Computed values

formula & space group & case & method & remark & result & experiment \\
\hline
hexagonal Nd$_{3}$AgSiSe$_{7}$ & P6$_{3}$ & - & HSE06 & 4f levels left out & calculated bandgap 2.16 eV & - \\
trigonal LaPtSbO$_{6}$ & P312 & - & r2SCAN & - & energy separation between the two highest valence bands 0.07 eV & - \\
tetragonal HfTaRu$_{2}$ & P4/mmm & - & r2SCAN & - & reflectance at a wavelength of 450 nm 52 %; reflectance at a wavelength of 550 nm 49 %; reflectance at a wavelength of 633 nm 43 %; reflectance at a wavelength of 650 nm 43 % & - \\
MnCrO3 & P-1 & - & HSE06 & - & calculated bandgap 2.72 eV & - \\
triclinic Na$_{2}$Ra$_{2}$UO$_{2}$S$_{4}$ & P$\bar{1}$ & - & r2SCAN & - & hole mass 8° off [1$\bar{1}$0] 2.3 m₀; hole mass 14° off [10$\bar{1}$] 3.8 m₀; hole mass 7° off [111] 10 m₀ & - \\
antiperovskite Ca$_{3}$BiN & Pm$\bar{3}$m & O at the Bi position ($\mathrm{O_{Bi}}$) & r²SCAN with HSE06 band edges & - & number of unpaired electrons per defect of charge +1 0.00; number of unpaired electrons per defect of charge 0 1 & - \\
BaCaCu2Ga2 & P-3m1 & - & r2SCAN & - & width of the photon-energy range with hyperbolic dispersion 0.00 eV; mean ε2 over 800–2500 nm (interband only, no Drude term) 25 & - \\
cubic zirconium monophosphide & - & - & r2SCAN & - & cell volume per atom 18.5 Å³/atom & volume 18.30 Å³/atom (diffraction) \\